Simulation summary

Within anisotropic Eliashberg theory in r²SCAN, IrGe [Pnma] is found to have an anisotropic Migdal–Eliashberg critical temperature Tc calculated with r²SCAN of 4.5 K. As measured, IrGe (Pnma) has a superconducting temperature of 4.7 K.